Simulation summary

Within r2SCAN+rVV10, LaNCl (C2/m) is found to have a volume per atom of 22 Å^3/atom.
NaMnTiI$_{7}$ (R3) was studied in DFT (PBE), where its magnetic moment per atom equals 0.0 Bohr magnetons per atom.
MnFe$_{2}$Ga (I4/mmm) (+0.75% (001) biaxial strain) was studied in WC, where its magnetic moment per atom equals 0.0 Bohr magnetons per atom.
La$_{2}$Ru$_{2}$Pb (Cmmm) was studied in DFT (r2SCAN), where its volume per atom equals 26 Å^3/atom.
Within DFT (r2SCAN), ordered Ta$_{0.5}$Nb$_{0.5}$Ru (P4/mmm) is found to have an a-axis length of 3.053 angstrom, a c lattice constant of 6.806 angstrom, a calculated density of 12.46 g cm⁻³ and a mean nearest-neighbor separation of 2.708 angstrom.
Within PET-OMat-S (machine-learned potential), HfSiC$_{2}$ (R3m) (remark: without LO-TO splitting) is found to have a highest Γ-point phonon frequency of 762 cm-1.
Within DFT (r2SCAN), YNi$_{2}$P$_{2}$ (I4/mmm) is found to have a volume per atom of 14 Å^3/atom.
Within r2SCAN+rVV10, CsH (Pm-3m) is found to have an electron DOS mass of 1.20 m_0, a smallest principal value of the conduction-band effective mass tensor of 0.54 m_0, a largest principal value of the conduction-band effective mass tensor of 0.54 m_0, a splitting between the lowest and next conduction bands at the conduction band minimum of 0.00 eV, a DOS effective mass m$_{d}$* for holes of 0.51 m_0 and a smallest principal effective mass of holes of 0.54 m_0.
Ca$_{4}$Ni$_{3}$C$_{5}$ (C2/m) was studied in r2SCAN+rVV10, from the Fermi surface, where its mean free-carrier plasma frequency ω$_{pl}$ equals 1.66 eV.
KTaSe$_{3}$ (P6$_{3}$mc) was studied in DFT (r2SCAN), where its calculated density equals 5.28 g cm⁻³ and its energy of cohesion equals 4.37 eV/atom.
ZrAsTe (P4/nmm) was studied in r2SCAN+rVV10, for the best-conducting or the mean polarisation, where its lowest plasmon energy for the most conductive or the average polarisation equals 18.32 eV.
Within DFT (PBEsol), zinc-blende BeS (uniaxial [110] strain of -0.5%) is found to have a volume per atom of 14 Å^3/atom.
Within r2SCANh, K$_{3}$O(N$_{3}$) (Cmmm) is found to have a volume per atom of 20 Å^3/atom.
Within DFT (r2SCAN), CaGeF6 (P-31c) is found to have a r2SCAN electronic dielectric constant of 2.00.
Ba2(IO3)(OH)3 (P31m) was studied in DFT (r2SCAN), where its r2SCAN electronic dielectric constant equals 3.36.
cubic ZrC was studied in DFT (PBE) (remark: without LO-TO splitting), where its highest Γ-point phonon frequency equals 418 cm-1. As measured, it has a zone-centre TO phonon of 13 THz (zone-centre optical mode, TO and LO not distinguished).
HfTaInC (R3m) was studied in DFT (r2SCAN), where its shear modulus equals 94.1 GPa and its modulus of elasticity in tension equals 236 GPa.
Within DFT (PBEsol), TiNb$_{2}$CN$_{2}$ (P-6m2) is found to have a calculated density of 7.211 g cm⁻³, a mean nearest-neighbor separation of 2.187 angstrom, an a-axis length of 2.950 angstrom, a c lattice constant of 8.364 angstrom and a ⟨d$_{NN}$⟩ (Ti site, 6-fold coordination) of 2.158 angstrom.
Within r2SCAN+rVV10 with independent particles and HSE06's gap, at 589 nm, SnWO4 (C2/c) is found to have a Δn at 589 nm (for hν < direct E$_{g}$) of 0.249 and a refractive index at 589 nm (for photon energies below the direct gap) of 2.48.
Ca2ZnN2 (I4/mmm) was studied in r2SCANh, where its formation enthalpy equals -0.8 eV/atom. When it is measured, the formation enthalpy is -379 kJ/mol, or -0.785 eV/atom (298 K, calorimetry).
rock-salt SrS (uniaxial [111] strain of +2.4%) was studied in HSE06@PBE, where its calculated E$_{g}$^dir equals 3.959 eV. In the lab, unstrained SrS (NaCl type, Fm-3m) shows a smallest direct gap of 4.83 eV (single crystal, 2 K, direct gap at X point).
Within DFT (PBEsol), a sheet of WVSe$_{4}$ is found to have a formation enthalpy of -0.6 eV/atom.
Sr$_{2}$NiTaO$_{6}$ (I4/m) was studied in r2SCAN+U, where its volume per atom equals 12 Å^3/atom.
Within DFT (r2SCAN), SrAs$_{2}$O$_{6}$ (P6$_{3}$/mcm) is found to have a r2SCAN electronic dielectric constant of 3.26.
TlPt2S3 (P-3m1) was studied in hybrid DFT (HSE06), where its formation enthalpy equals -0.6 eV/atom.
Within DFT (r2SCAN), Li$_{2}$Tm$_{3}$PS$_{4}$ (R-3m) is found to have a volume per atom of 20 Å^3/atom.
TaO$_{2}$F (Pnma) was studied in r2SCAN+rVV10, where its calculated density equals 7.72 g cm⁻³, its energy relative to competing phases equals 61 meV per atom and its energy of cohesion equals 6.95 eV/atom.
Within DFT (r2SCAN), NaB$_{2}$AsO$_{6}$ (Fdd2) is found to have a volume per atom of 11 Å^3/atom.
LaICl$_{3}$ (P2$_{1}$/m) was studied in r2SCAN+rVV10, where its calculated density equals 4.06 g cm⁻³ and its energy of cohesion equals 4.16 eV/atom.
Within PBEsol+DMFT at 600 K, CaLa3Ni4O12 (Im-3) (double counting: following, kelvin: 600) is found to have a smaller of the magnetic-ion shares of the valence and conduction band edge states in DMFT, taken as 0 when no gap exists or a wide band sets it of 0.0 %.
Within DFT (r2SCAN), a (11-21) slab of V$_{6}$O$_{2}$N (P-31m) is found to have a surface energy of 1.9 J/m^2.
K$_{6}$HCl$_{3}$ (P3m1) was studied in r2SCAN+rVV10, where its volume per atom equals 36 Å^3/atom.